MoS0.743Se1.257 (space group R3m), random alloy
functional: r2SCAN+rVV10
cell volume per atom: 20 Å³/atom

Fe2Co3Pd4 (space group C2/m, no. 12)
functional: SevenNet-0 (machine-learned potential)
remark: doubtful: it relaxed to a cell whose proportions differ from the given one's by over 8%
cell volume per atom: 13 Å³/atom

TiZn4 (space group R-3m)
functional: DFT-r2SCAN
cell volume per atom: 15 Å³/atom

chromium metal (space group Im-3m, no. 229), (001)-plane biaxial strain: +1%
functional: DFT-r2SCAN
cell volume per atom: 11 Å³/atom
measured: unstrained Cr (Im-3m): volume = 11.99 Å³/atom (diffraction)

YCuZnGa2 (space group I-4m2)
functional: DFT-r2SCAN
cell volume per atom: 17 Å³/atom

LaZnGa2 (space group P4/mmm, no. 123)
functional: mBEEF
cell volume per atom: 22 Å³/atom

La3Mg3PtGe2 (space group P-62m, no. 189)
functional: DFT-r2SCAN
cell volume per atom: 24 Å³/atom

CuNi2Ge4O12 (space group P-1, no. 2)
functional: r2SCAN+U
cell volume per atom: 11 Å³/atom

Cu2RuBr6 (space group R-3)
functional: rVV10
cell volume per atom: 24 Å³/atom

Cs2YScSe4 (space group P-3m1, no. 164)
functional: PET-MAD-S 1.6 (machine-learned potential)
cell volume per atom: 31 Å³/atom

ScTiP2 (space group R-3m, no. 166), under 15 GPa
functional: MACE-MPA-0 (machine-learned potential)
cell volume per atom: 15 Å³/atom

Mg6SiGe3 (space group Cm, no. 8)
functional: DFT-PBEsol
cell volume per atom: 20 Å³/atom

Sr2YPt4Ge3 (space group P-4m2, no. 115)
functional: DFT-r2SCAN
cell volume per atom: 21 Å³/atom

MgFeSiO4 olivine
functional: r2SCAN+U
cell volume per atom: 11 Å³/atom

Sc2Fe2Si2C (space group C2/m, no. 12)
functional: DFT-r2SCAN
cell volume per atom: 14 Å³/atom

BaSrCa2Rh (space group P4/mmm)
functional: DFT-r2SCAN
cell volume per atom: 40 Å³/atom